DFT results

formula; space group; method; result; experimental value
orthorhombic Mg₂BaP₂; Pnma; HSE06; computed min. direct gap 1.86 eV; -
zabuyelite (Li2CO3); C2/c; PBE0; "computed min. direct gap 8.21 eV; crystal density 2.09 g/cm3; ΔE vs. competing phases -235 meV/atom"; optical gap = 7.5 eV (roughly, between 7.1 and 7.6 eV by the onset's assumed shape, at 295 K, by reflection electron energy loss spectroscopy), density = 2.11 g/cm³ (monoclinic)